Simulation summary

OFR2 predicts that wakefieldite (VYO4) has an enthalpy of formation of -3.2 eV/atom. r²SCAN predicts that Au5Pt3 (P2/m) has an electronic density of states N(E_F) with SO coupling of 0.42 per eV per atom. GGA-PBEsol predicts that a neutral Cu-on-Al antisite (next to 12 Al) in CuAl7 (P1) (32-atom cell, Al-rich) has a defect formation enthalpy ΔH_f of 0.0 eV. r2SCAN+U gives V4Cs2O9 (P42/m) a net magnetization of 0.0 μ_B/atom. GGA-PBEsol predicts that In2STe2 (Cm) (remark: doubtful) has a mean electronic dielectric constant ε_∞ of 9.576 and a directionally averaged long-wavelength refractive index of 3.095. rSCAN gives Al2O3 (P63/mmc) a cell volume per atom of 9 A^3/atom. Experiment gives Al2O3 (R-3c) a volume of 8.50 Å³/atom (diffraction). HSE06 gives LiSr2CN2I3 (Fd-3m) a calculated smallest direct gap of 5.30 eV, a bandgap calculated with spin–orbit coupling (SOC) of 4.99 eV and a calculated minimum vertical band gap in the presence of SOC of 4.99 eV. r²SCAN gives Y6As5P (C2/m) a small-sphere absorption in water over the 400–700 nm range of 12 μm²/μm³ and a small-sphere absorption in water over the 700–1350 nm range of 3.8 μm²/μm³. r2SCAN+U predicts that weberite-type GaNiNa2F7 has an average Bader volume of Na of 8.9 Å3, an average Bader volume of Ni of 8.6 Å3, an average Bader volume of Ga of 6.5 Å3 and an average Bader volume of F of 14.5 Å3. r²SCAN predicts that NbPd9Sn2 (P4/mmm) has an unscreened plasma frequency of 2.29 eV, a root-mean-square Fermi velocity of 3.07 ×10⁵ m/s, an electrical resistivity times electron MFP of 31.3 ×10⁻¹⁶ Ω m², a lowest plasma frequency ω_p of 1.78 eV, a highest plasma frequency ω_p in any direction of 2.50 eV and a figure of merit ρλ along the optimal transport axis of 26.6 ×10⁻¹⁶ Ω m². r2SCAN+D3(BJ)-ATM predicts that Ir substituting for Ge in chalcopyrite ZnGeP2 (I-42d) (1 in 8) (remark: doubtful) has a substitution energy of 0.8 eV. r2SCAN+U shifted to the HSE06 gap predicts that Mo2FeAgO8 (C2/c) has a direct optical absorption onset E_onset at 1 μm⁻¹ of 2.99 eV, a calculated offset of the absorption onset above the band gap of 0.10 eV, a direct optical absorption onset E_onset at 10 μm⁻¹ of 3.74 eV, an α_direct at λ = 589 nm of 0.00 per μm and a photovoltaic efficiency limit of a 0.5 μm film from direct optical transitions of 4.3 %. r2SCAN+rVV10 gives Ca3BiP (Pnma) (at 300 K) a κ_ph of 1.3 W/m-K, a lattice thermal conductivity without isotope scattering of 1.3 W/m-K, a lattice thermal conductivity κ_L for 100 nm grains of 1.1 W/m-K, a lattice component of thermal diffusivity of 1.0 mm²/s, a C_V per unit volume of 1.26 MJ/(m³ K) and a heat-capacity-weighted anharmonic linewidth (% of frequency) of 3.6. r²SCAN predicts that orthorhombic AgSCN (Pnnm) has an electron Fröhlich coupling constant of 4.04, an electron polaron binding energy E_p of 56 meV, a polaron mass for electrons of 2.4 m0, a dimensionless Fröhlich hole–phonon coupling constant of 4.93, a polaron binding energy for holes of 69 meV and a polaron-renormalized hole effective mass of 6.0 m0. r²SCAN predicts that BiLa2F11 (Ibam) has a mean Bader effective charge Q_B of La of 2.42 e, a mean Bader effective charge Q_B of Bi of 3.06 e and a mean Bader effective charge Q_B of F of -0.72 e. r2SCAN+rVV10 predicts that Bi2In6Ba (P4/mmm) has an average Bader volume of Ba of 30.4 Å3, an average Bader volume of In of 27.1 Å3 and an average Bader volume of Bi of 40.0 Å3. r²SCAN gives LaZnSn (P63/mmc) a CIELAB lightness of 77, an a* value of 1, a b* (CIELAB color) of 3 and a C* of 3. r2SCAN+U+rVV10 predicts that Co(HSeO3)2·2H2O (P21/c) has a high-frequency edge of the phonon DOS of 3557 cm-1, a maximum ω_LO(Γ) of 3557 cm-1, a ⟨ω_ph⟩ of 828 cm-1, a Debye temp. (from avg. phonon frequency) of 1588 K, a widest gap in the phonon density of states of 1542 cm-1 and an E_ZPE of 154.0 meV/atom. r2SCAN + SOC gives Fe2VTa (P4/mmm) a magnetization due to electron spin of 0.47 T. GGA-PBEsol predicts that Bi2Te5 (Fdd2) has a D_calc of 7.005 g/cm^3, an average distance from each atom to its closest neighbor of 2.919 Å, a length of lattice vector a of 13.32 Å, a b of 28.44 Å, a lattice constant c of 5.285 Å and an average distance from the Bi site to its 3 nearest neighbors of 3.000 Å. PBEsol0+SOC gives fergusonite NbLuO4 a calculated bandgap of 6.0 eV. r²SCAN predicts that Sn3Co2Te3 (R-3) has a cell volume per atom of 24 A^3/atom. r²SCAN predicts that Ni2LiAs (Fm-3m) has a D_calc of 7.42 g/cm^3, a formation energy with respect to competing phases of 120 meV/atom, an atomization energy per atom of 3.75 eV/atom and an electronic density of states at the Fermi level N(E_F) of 0.59 per eV per atom. PBEsol+D3(BJ) gives Ga2AlK3O6 (C2/m) (remark: doubtful: it includes the strain energy of another functional's geometry) an enthalpy of formation of -2.3 eV/atom. AM05 predicts that Sc2SiTe (R-3m) has a cell volume per atom of 22 A^3/atom. HSE06 predicts that the point defect Zr_W in W0.25O0.75 glass (avg. over sites) (remark: this method missed its lab check; a learned potential made the glass; only 3 of 6 sites gave a value) has a vertical transition level (-2 → -1) relative to the valence band maximum of 0.35 eV and an E_c − E_vert(-2→-1) of 3.45 eV. PBEsol+U gives AmOCl (P4/nmm) a frequency of the strongest IR mode of 328 cm-1, an IR intensity of the most intense mode of 1139 km/mol, a total infrared intensity of 1735 km/mol and a frequency of the highest polar LO mode of 540 cm-1. r2SCAN+U+rVV10 predicts that CsLiFe2I8 (P-3) has a calculated smallest direct gap of 1.55 eV and a bandgap calculated with spin–orbit coupling (SOC) of 1.35 eV. r²SCAN gives CoB (I41/amd) (under biaxial strain of -1% in the (001) plane) an E_strained − E_unstrained of 2.417 meV/atom and a ⟨σ_∥⟩ (tension positive) of -5.196 GPa. HSE06 gives Mn4Y3CaO12 (Pm) a calculated energy gap for one spin direction of 4.93 eV. r²SCAN gives Co6VSi (P4/mmm) a reflectance at 450 nm of 58 %, a reflectance at 550 nm of 65 %, a reflectance at 633 nm of 65 % and a reflectance at 650 nm of 66 %. r²SCAN gives Sr2CaAg4Zn3 (P-4m2) a cell volume per atom of 24 A^3/atom.